First-principles data

| compound | space group | system | method | remark | result | measured |
|---|---|---|---|---|---|---|
| FeCl2F6 | R-3, #148 | - | rev-vdW-DF2 | doubtful: the average over energy may be far from the value at the Fermi level itself, and can even change the other way | density of states within about 0.2 eV of the Fermi energy 0.575 states/eV per atom | - |
| SrAl | I4/mmm, #139 | - | rMGGAC | - | density of states within about 0.2 eV of the Fermi energy 0.601 states/eV per atom | - |
| YNbO4 (yttrium niobate) | P2/c, #13 | at 2.5 GPa | PBEsol | without LO-TO splitting | highest Γ-point phonon frequency 800 cm⁻¹ | YNbO4 (M fergusonite (monoclinic), C2/c) at ambient pressure: highest zone-centre phonon = 832 cm⁻¹ (Raman-active modes only, Raman spectroscopy) |
| Ba2Pd2Si | Fdd2 | - | r2SCAN | - | 5p-projected electron count per Ba site in the occupied bands 6.0; EF-referenced center of mass of the occupied Ba 5p partial DOS -14.31 eV; 4d-projected electron count per Pd site in the occupied bands 9.5; EF-referenced center of mass of the occupied Pd 4d partial DOS -3.30 eV; 3p-projected electron count per Si site in the occupied bands 3.6; EF-referenced center of mass of the occupied Si 3p partial DOS -2.48 eV | - |
| CrO3 (chromium trioxide) | Ama2, #40 | hole transport | HSE06 + spin-orbit coupling | - | (S²σ/τ)_max at room temperature 24 ×10¹⁰ W/(m K² s); (S²σ/τ)_max at T = 600 K 42 ×10¹⁰ W/(m K² s); (S²σ/τ)_max at T = 900 K 51 ×10¹⁰ W/(m K² s) | - |
| La3Y13O24 | P1, #1 | - | r2SCAN | - | effective hole mass along a direction tilted 12° from the normal to the b–c plane 5.5 m₀; hole effective mass along a direction 14° from [011] 7.8 m₀; hole effective mass along a direction 11° from [01−1] 11 m₀ | - |
| TiSbS3 | Pnma | - | r2SCAN+U+rVV10 and HSE06 | - | highest polar LO phonon frequency 387 cm⁻¹ | - |
| Sr2PtCoSi2 | P-4m2, #115 | - | PBEsol | - | volumetric mass density 5.943 g/cm^3; mean nearest-neighbor separation 2.616 Å; unit-cell edge length a 3.927 Å; length of lattice vector c 8.795 Å; Pt-site bond length averaged over the 4 nearest neighbours 2.362 Å | - |
| AgSn2SeS3 | R-3m | - | r2SCAN+rVV10 | - | bare conduction-electron plasma energy Ep 2.60 eV; lowest bulk plasmon energy 0.91 eV; photon-energy span of the clear window above the plasmon 0.76 eV; total solar absorptance of an opaque surface 71 %; visible transmittance T_vis at a film thickness of 10 nm 58 %; width of the photon-energy range with hyperbolic dispersion 0.00 eV | - |
| CuMg2GaSe4 | I-42m, #121 | N-for-Se substitution, in the growth that favours it most | r2SCAN with HSE06 band edges | further charges may be stable | formation energy with the Fermi level at midgap 2.15 eV | - |
| W3MoS8 | P-6m2, #187 | at 300 K | r2SCAN+rVV10 | - | median heat-carrier speed in the most thermally conductive direction 2.6 km/s; median relaxation time of heat-carrying phonons along the highest-κ direction 73 ps | - |
| Cs2K4Cu2O5 | C2 | - | r2SCAN+U | - | Neel temperature 2.7 K; magnetic transition temperature from mean-field theory (MFT) 38 K; Curie–Weiss temperature 33 K; magnon bandwidth W 38 meV; fastest spin-wave speed 1.5 km/s; minimum magnon velocity v_min 0.22 km/s | - |
| Cu2CoO4 | Fd-3m, #227 | - | r2SCAN+U | - | magnetization M 0.14 μ_B/atom | - |
| PtIn2(101) | I4/mcm, #140 | 6.4 Å film | r2SCAN | - | mean nearest-neighbor separation 2.730 Å; slab thickness between the outermost nuclei 5.084 Å; shortest interatomic contact 2.708 Å | - |
| CsYGeS3 | P21/m, #11 | - | r2SCAN+rVV10 | - | effective mass of holes in the b direction 0.40 m₀; hole effective mass along [101] 1.7 m₀; hole effective mass along a direction 14° from [10−1] 47 m₀ | - |
| Cs2AgAuTe2 | P-6m2 | -0.5% uniaxial strain along [0001] | BEEF-vdW | - | lowest Γ-point phonon frequency excluding acoustic modes (imaginary reported as negative) 28.37 cm⁻¹ | - |
| TlCuScF6 | C2 | - | r2SCAN+U | - | shortest Cu–F distance 1.93 Å; shortest Sc–F distance 1.97 Å; shortest Tl–F distance 2.73 Å | - |
| Cr2CoB2 | Cmmm | - | r2SCAN | - | volume per atom 9.1 Å³ per atom | - |
| AgTaO3 | Pm-3m | on the lattice of KTaO3 | HSE06 | - | C44 73.19 GPa; polycrystalline Poisson's ratio ν (Hill average) 0.288; polycrystalline longitudinal sound velocity 6.210 km/s; vt (polycrystal) 3.386 km/s; Debye temperature from elastic constants 482.3 K | - |
| Nd3FeGaSe7 | P63, #173 | - | r2SCAN shifted to the HSE06 gap | - | refractive index at 589 nm (E ⊥ c) 2.73; refractive index along the c axis at 589 nm 2.78 | - |
| hcp iron | - | - | PET-OMat-S (machine-learned potential) | - | volume per atom 10.2 Å³ per atom | Fe (Im-3m): volume = 11.84 Å³/atom (diffraction) |
| NaLiHfF6 | P-31c, #163 | - | r2SCAN shifted to the HSE06 gap | - | n∞ 1.43; ε_inf 2.06; index of refraction at 589 nm 1.44; zero-frequency electronic birefringence Δn(0) 0.023; Δn at 589 nm 0.024; Abbe coefficient 94 | - |
| Sc12Co5Al | Immm | - | r2SCAN | - | maximum local magnetic moment 1.20 Bohr magnetons; spontaneous magnetization 0.00 T; magnitude of the spin polarisation P at the Fermi energy 0.00 % | - |
| Lu2Cu(SO4)2(TeO3)2 | P-1 | (010) surface, ending in O over 2 O | r2SCAN | - | magnetic moment within the atomic spheres of the uppermost Cu atoms 0.69 Bohr magnetons | - |
| Ba2NpRuO6 | Fm-3m, #225 | - | r2SCAN+U | - | lightness (L*) 39; redness (a*) -5; b* (CIELAB color) -11; C* (CIELAB color) 12 | - |
| BiTe2 | P-3m1 | (02-21) surface | r2SCAN+rVV10 | perhaps lowered by a distortion | surface formation energy 0.28 J/m2 | - |
| TiNbMoCu | F-43m, #216 | +1% biaxial strain in the (001) plane, other dimensions held | HSEsol | - | calculated energy band gap 0.00 eV | - |
| Te6O11Br2 | Cmcm, #63 | - | r2SCAN+rVV10 | - | effective mass of holes in the b direction 0.83 m₀; c-axis hole mass mh,c 2.1 m₀; mh* along a 5.4 m₀ | - |
| V5Ge | P42/mmc | - | r2SCAN | the magnetic order is undecided | maximum local magnetic moment 0.10 Bohr magnetons; spontaneous magnetization 0.04 T; magnitude of the spin polarisation P at the Fermi energy 1 %; energy of the lowest non-ferromagnetic order relative to the ferromagnetic state 0.0 meV per magnetic atom | - |
| In3P2As | C2/m, #12 | - | HSE06 | - | calculated energy band gap 1.00 eV | - |
| SrFe6Ge6 | P6/mmm | - | r2SCAN | - | bare conduction-electron plasma energy Ep 1.82 eV; minimum unscreened ħω_p over polarizations 1.69 eV; lowest bulk plasmon energy 16.92 eV; total solar absorptance of an opaque surface 46 %; visible transmittance T_vis at a film thickness of 10 nm 22 %; width of the photon-energy range with hyperbolic dispersion 0.00 eV | - |
| xenotime-type scandium arsenate | - | N-for-O substitution | r2SCAN with HSE06 band edges | further charges may be stable | 300 K emission peak width (FWHM) for capture of a CBM electron by the 0 charge state 0.66 eV | - |